Calculated properties

Crystal, Space group, Case, Method, Mean atomic volume [Å³/atom], measured
KPaF6 (potassium hexafluoroprotactinate(V)), #225, -, GGA-PBEsol, 26.6, -
Tl2TeBr6, #225, -, r2SCAN+rVV10, 32.5, Tl2TeBr6 (P4/mnc): volume = 33.10 Å³/atom (diffraction)
CsThBrCl3F, Pnma, -, r2SCAN+rVV10, 36.3, -
HfK4Te3Br2, #63, -, r2SCAN+rVV10, 34.9, -
InGa3Te6, Cm, -, r²SCAN, 38.3, -
CoLiTe2, #166, -, PET-OMAD-S (machine-learned potential), 20.5, -
BaSi4, #139, -, MACE-MPA-0 (machine-learned potential), 21.5, -
Bi2Au3Na3, #166, -, r2SCAN+rVV10, 25.1, -
L12 SnPt3, #221, +2% biaxial strain parallel to (001), PET-MAD-S 1.6 (machine-learned potential), 16.4, unstrained SnPt3 (Pm-3m): volume = 16.00 Å³/atom (diffraction)
AgBaSF, #129, -, GGA-PBEsol, 20.1, -
Na4LiTe3, I4/mcm, -, r2SCAN+rVV10, 26.2, -
ZnSO4 (anhydrous zinc sulfate), #82, -, r²SCAN, 14.9, ZnSO4 (Pnma): volume = 11.48 Å³/atom (diffraction)
CsO (caesium peroxide), #71, +1.2% biaxial strain parallel to (001), r²SCAN, 26.9, unstrained CsO (Immm): volume = 26.11 Å³/atom (diffraction)
KGaH4 (potassium tetrahydrogallate), #62, -, r²SCAN, 14.8, volume = 15.26 Å³/atom (diffraction)
BiSe (bismuth monoselenide), #129, -, r2SCAN+rVV10, 28.4, BiSe (Fm-3m): volume = 26.87 Å³/atom (diffraction)
AcHO, P4/nmm, -, r²SCAN, 18.2, -
AlB2-type TiB2, P6/mmm, -, GGA-PBEsol, 8.4, volume = 8.55 Å³/atom (diffraction)
alpha-quartz silicon dioxide, -, -1.5% biaxial strain parallel to (0001), non-SCC DFTB (tight binding), 11.9, unstrained SiO2 (P3221): volume = 12.54 Å³/atom (diffraction)
Zn2BaKGe2, #164, -, r²SCAN, 27.6, -
LiBS2 (lithium metathioborate), #122, -, r2SCAN+rVV10, 14.6, -
TlSbF6 (thallium(I) hexafluoroantimonate), #148, -, optB86b-vdW, 16.3, -
Ga5PAs2Sb2, R3m, -, SevenNet-0 (machine-learned potential), 25.4, -
RhCuRb2Cl6, #164, -, r2SCAN+rVV10, 24.1, -
Cs2Cu2TiTe4, C222, -, r2SCAN+rVV10, 31.9, -
LiAsSe2, P21/c, -, r2SCAN+rVV10, 22.3, "LiAsSe2 (Cc): volume = 21.74 Å³/atom (100 K, diffraction)"
TlLi3TeSe2, #123, -, GGA-PBE, 27.0, -
LiGe, #88, -, GGA-PBEsol, 16.8, "volume = 17.23 Å³/atom (293 K, diffraction)"
Al2GaPN2, #8, -, PET-OMAD-S (machine-learned potential), 13.4, -
Li(NH3)Cl (monoamminelithium chloride), #36, -, r2SCAN+rVV10, 11.6, -
Os3Hf2Sb2, #160, -, GGA-PBE, 18.8, -
Nb5Hf4H7, #107, -, r²SCAN, 12.0, -
Sr3GeN, #62, -, r2SCAN+rVV10, 26.7, -